crystal & space group & case & theory & result & expt. \\
\hline
CdAgCa & Pnma & - & GGA-PBEsol & cell volume per atom 23 Å³/atom & - \\
LuIn3 & Pm-3m & - & GGA-PBEsol & density of electronic states g(E) within roughly 0.2 eV on either side of the Fermi level 0.431 states/eV per atom; modulus of rigidity (Hill average) 28.71 GPa; Hill Young's modulus EH 74.86 GPa; single-crystal elastic constant C11 98.86 GPa; single-crystal elastic constant C12 45.78 GPa; single-crystal elastic constant C44 30.27 GPa & - \\
ordered Ta0.5Nb0.5C & P-3m1 & - & SevenNet-0 (machine-learned potential) & modulus of rigidity (Hill average) 87.34 GPa; Hill Young's modulus EH 239.3 GPa; single-crystal elastic constant C11 413.6 GPa; single-crystal elastic constant C12 277.9 GPa; single-crystal elastic constant C13 235.4 GPa; single-crystal elastic constant C33 434.6 GPa & - \\
Mn2F5 & C2/m & - & r²SCAN+U & largest atomic magnetic moment 4.08 Bohr magnetons; net magnetization 0.00 T; energetic preference for ferromagnetism over the lowest-lying alternative ordering -8 meV per magnetic atom & - \\
(110) AlCoFeV surface & F-43m & film 7.9 angstroms in thickness & PBE+rVV10L & net magnetic moment μ 0.0 μB per atom & - \\
WCrCl6 & R3 & - & r²SCAN+U & ρ 4.07 g/cm3; ΔE vs. competing phases 140 meV per atom & - \\
Cs2Si2S5 & P21/m & - & HSEsol & calculated smallest direct gap 4.47 eV; ρ 2.65 g/cm3; ΔE vs. competing phases 14 meV per atom & - \\
TiAl3 & Cmmm & - & GGA-PBEsol & B0 105 GPa & TiAl3 (I4/mmm): bulk modulus 97 GPa (ultrasonic pulse echo) \\
Ba2OTe & P4/nmm & - & HSE & calculated smallest direct gap 2.61 eV & band gap 2.93 eV (single crystal, optical absorption edge) \\
ordered SnS1.5Se0.5 & Pm & freestanding sheet, 2-layer & PET-OMAD-S+D3(BJ) (machine-learned potential) & energy of cleavage 0.6 J m-2 & - \\
SrPbZrTiO6 & F-43m & +3.6% biaxial strain in the (001) plane, other dimensions held & GGA-PBE & calculated E_gap 2.2 eV & - \\
FeLu3O6 & Cm & - & r²SCAN & cell volume per atom 14 Å³/atom & - \\